r2SCAN+rVV10 gives monoclinic In4 S4 Si1 (No. 9) an incompressibility of 24 GPa.
Experimentally, MgS (Fm-3m) has a bulk modulus of 78.9 GPa (powder, high-pressure equation of state). DFT (r2SCAN) predicts that wurtzite MgS (initially wurtzite) has an incompressibility of 61 GPa.